We ran hybrid DFT (HSE06) on MgV4Sb2(PO4)6 in C2 and found that its theoretical bandgap is 1.3 eV.
We ran hybrid DFT (HSE06) on ZrPdNiGa in F-43m (at the lattice parameters of ZrPdNiSn) and found that its theoretical bandgap is 0.0 eV.
When CuZnS2 in P-4m2 is calculated with hybrid DFT (HSE06), the theoretical bandgap is 0.0 eV.
When C12H8Br2O in Ccc2 is calculated with hybrid DFT (HSE06), the theoretical bandgap is 4.2 eV.
When C8H8OSe2 in P-1 (at 2 GPa) is calculated with HSE06+D3, the theoretical bandgap is 2.4 eV.
We ran hybrid DFT (HSE06) on scheelite-type NaIO4 in I41/a and found that its theoretical bandgap is 3.9 eV.
We ran DFT (r2SCAN) on Pb2Re2O9 in P-1 and found that its theoretical bandgap is 3.0 eV.
When Ti2Ga in Immm is calculated with rSCAN, the theoretical bandgap is 0.0 eV.
We ran hybrid DFT (HSE06) on NaSb3F10 in P63 and found that its theoretical bandgap is 6.3 eV. When NaSb3F10 (P63) is measured, the band gap is 5.0 eV.
When WO2 in P63/mmc is calculated with hybrid DFT (HSE06), the theoretical bandgap is 1.6 eV.
We ran r2SCAN+rVV10 on FrAgHfTe3 in P21/m and found that its theoretical bandgap is 0.5 eV.
When ZrTaSnS6 in P3m1 (at 3 GPa) is calculated with HISS, the theoretical bandgap is 0.0 eV.
We ran r2SCAN+rVV10 on Cd2Si2SbP3 in C2 and found that its theoretical bandgap is 1.1 eV.
When Li3NbO4 in I-43m is calculated with hybrid DFT (HSE06), the theoretical bandgap is 5.5 eV.
We ran hybrid DFT (HSE06) on NbIrIn in P-62m and found that its theoretical bandgap is 0.0 eV.
When ZrSiO4 in I-4m2 is calculated with DD-r2SCANH, the theoretical bandgap is 8.9 eV. Experimentally, ZrSiO4 (phase not stated) has a band gap of 6.5 eV (approximate).
We ran hybrid DFT (HSE06) on A-site-ordered perovskite CaCu3Fe4O12 in Im-3 and found that its theoretical bandgap is 0.0 eV.
When Rb2LiYF6 in Fm-3m is calculated with hybrid DFT (HSE06), the theoretical bandgap is 9.3 eV.
We ran hybrid DFT (HSE06) on Y2Te3 in C2/c and found that its theoretical bandgap is 1.1 eV.
When MgZn2Cl6 in C2/m (at the lattice parameters of MgCd2Cl6) is calculated with TASK, the theoretical bandgap is 6.0 eV.
We ran DD-r2SCANH with spin-orbit coupling on ordered Ge0.75Si0.25O2 in Cmmm and found that its theoretical bandgap is 5.8 eV.
When arsenolamprite (As) is calculated with HSEsol, the theoretical bandgap is 0.2 eV. In the lab, As (Cmce) shows a band gap of 0.29 eV (quoted from a scanning tunnelling study).
When Mg5S2Te3 in I-4m2 is calculated with hybrid DFT (HSE06), the theoretical bandgap is 3.1 eV.
When PaO(AsO4) in C2/c is calculated with hybrid DFT (HSE06), the theoretical bandgap is 5.1 eV.